First-principles data

Within r2SCAN, Ca2GeSi (space group #38) is found to have a smallest principal plasma frequency of 1.99 eV, a maximum plasma frequency over all directions of 3.29 eV, an RMS Fermi velocity vF,rms of 4.53 10⁵ m/s, a resistivity scaling figure of merit ρ0 × λ of 31.6 10⁻¹⁶ Ω m², a ρ0λ along the optimal transport axis of 22.4 10⁻¹⁶ Ω m² and a (ρλ)_max (worst axis) of 52.2 10⁻¹⁶ Ω m².

beta-KBiP2Se6 was studied in PBE+D3, where its crystallographic density Dx equals 4.96 g cm⁻³.

When MnInO3 (hexagonal manganite, P63cm) is measured, the ordered moment is 3.25 μB (for Mn, 1.5 K, neutron powder diffraction). Within r2SCAN+U, indium manganite (space group #194) is found to have a highest magnetic moment on any atom of 3.25 μB and a magnetisation μ0M of 0.00 T.

Within constrained RPA (on r2SCAN's bands without spin), Li7CuF9 (space group #1) (bands: r2scan) is found to have an on-site Coulomb repulsion U in the frontier d bands from constrained RPA of 6.7 eV, a U_cRPA/W for the frontier d states of 100.46 and an energy cost of moving an electron between two ions divided by the hopping broadening of its orbitals of 107.45.

In the lab, ThTi2O6 (C2/c) shows a density of 6.462 g/cm³ (α, single crystal, from lattice constants, X-ray). Within PBE, ThTi2O6 (space group C2/c) is found to have a crystallographic density Dx of 6.32 g cm⁻³, a ΔE vs. competing phases of 16 meV/atom and an atomisation energy per atom of 7.27 eV atom⁻¹.

RbCuCl3 (space group I4/mcm) (double counting: following, kelvin: 600) was studied in PBEsol+DMFT at 600 K, where its magnetic-ion share of the DMFT DOS at the gap edge where that share is smaller (0 if gapless or if a wide band sets the gap) equals 0.0 %.

calcium hafnate (space group #148) was studied in r2SCANh, where its computed minimum direct band gap equals 6.58 eV, its crystallographic density Dx equals 6.59 g cm⁻³ and its ΔE vs. competing phases equals 31 meV/atom.

Fe2O3(OH) (space group P1) was studied in r2SCAN+U, where its net magnetic moment μ equals 0.0 μ_B/atom.

Within PBEsol, corundum-type In2O3 (space group R-3c) (remark: doubtful) is found to have an ε(0) of 13.

Within a learned potential, on a structure that the potential relaxed and DFT didn't, Sc5In3 (space group #166) is found to have a MLIP-relaxed volume (no DFT relaxation) of 22.63 Å³ per atom, a MLFF formation energy E_form of the MLFF-optimised structure without DFT re-optimisation of -0.388 eV atom⁻¹ and a ΔE_MLIP vs. competing phases (MLIP-relaxed, not DFT-relaxed) of 68 meV/atom.

BeZnS2 (space group #115) (+1% uniaxial strain along [100]) was studied in PW91 (remark: doubtful), where its average electron effective mass equals 0.41 m0.

CsLi3O2 (space group #164) was studied in PBE, where its c11 equals 14.91 GPa, its c12 equals 13.95 GPa, its c13 equals 6.38 GPa, its c33 equals 11.17 GPa and its c44 equals 2.24 GPa.